DFT results

compound  symmetry  case  method  remark  result  experiment
orthorhombic K2SiAs2  Ibam  neutral Si-site vacancy, 30-atom supercell  HSE  -  calculated widest gap near the Fermi level 0.989 eV; calculated gap between filled and empty levels 0.989 eV  -
monoclinic Na2GeS3  P2_1/c  Ga-on-Ge substitution, Ga doping level: 25%  TASK  -  calculated widest gap near the Fermi level 3.515 eV; calculated gap between filled and empty levels 0.000 eV  -
Bi2Fe4O9  Pbam  -  HISS  not the ground state  calculated widest gap near the Fermi level 3.836 eV; calculated gap between filled and empty levels 3.836 eV; largest spin moment on one atom 4.241 μB  band gap = 2.1 eV (approximate value), ordered moment = 3.73 μB (single crystal, for Fe, 15 K, single-crystal neutron diffraction)
trigonal TlGeSbBr6  P312  neutral interstitial H atom, 27-atom supercell  evGW@r²SCAN  -  calculated widest gap near the Fermi level 3.578 eV; calculated gap between filled and empty levels 3.578 eV  -
monoclinic SnPt3Se8  C2/m  -  r²SCANh  -  calculated widest gap near the Fermi level 0.516 eV; calculated gap between filled and empty levels 0.516 eV  -
Ga3Al3B2P8  R3m  Se substituting for P (site 1 of 8), 1 in 24  HSE  doubtful: the k-mesh, or the interpolation on it, may be too coarse  calculated widest gap near the Fermi level 0.370 eV; calculated gap between filled and empty levels 0.000 eV; net spin moment of the cell 1 μB; largest spin moment on one atom 0.153 μB  -
K2NiF4-type Ca2SiO4  I4/mmm  Ta substituting for Ca, 1 in 10  RS-DDH  -  calculated widest gap near the Fermi level 3.376 eV; calculated gap between filled and empty levels 2.947 eV; net spin moment of the cell 3 μB; largest spin moment on one atom 1.454 μB  -
tetragonal Cs2Ag2TiS4  P4_2/mcm  Sb-on-Ti substitution, 1-in-4 replacement  DD-PBE0  doubtful  calculated widest gap near the Fermi level 1.292 eV  undoped Cs2Ag2TiS4 (P42/mcm): band gap = 2.44 eV (optical absorption)
monoclinic ScInGaN3  Cc  -  LDA  -  calculated widest gap near the Fermi level 2.112 eV; calculated gap between filled and empty levels 2.112 eV  -
rhombohedral Sb2Se2Te  R-3m  Fe-on-Sb substitution, 1-in-14 replacement  DD-r²SCANH  -  calculated widest gap near the Fermi level 0.514 eV; calculated gap between filled and empty levels 0.514 eV; net spin moment of the cell 5 μB; largest spin moment on one atom 3.565 μB  -
tetragonal Mg2SnSiN4  I-42m  P-on-N substitution, P doping level: 25%  MGGAC  -  calculated widest gap near the Fermi level 0.787 eV; calculated gap between filled and empty levels 0.787 eV  -
triclinic US2O9  P-1  neutral O-site vacancy (site 4 of 9), 24-atom supercell  DD-RSH-CAM  -  calculated widest gap near the Fermi level 7.489 eV; calculated gap between filled and empty levels 7.489 eV  -
wurtzite CdS  P63mc  Ge substituting for S, 1 in 24  DD-r²SCANH  -  calculated widest gap near the Fermi level 1.660 eV; calculated gap between filled and empty levels 1.660 eV; net spin moment of the cell 2 μB; largest spin moment on one atom 0.545 μB  undoped CdS (wurtzite, P63mc): band gap = 2.41 eV (direct)
rutile NiF2  P42/mnm  Cu substituting for Ni, 1 in 8  r²SCAN  -  calculated widest gap near the Fermi level 1.635 eV; calculated gap between filled and empty levels 0.816 eV  undoped NiF2 (P42/mnm): band gap = 9.0 eV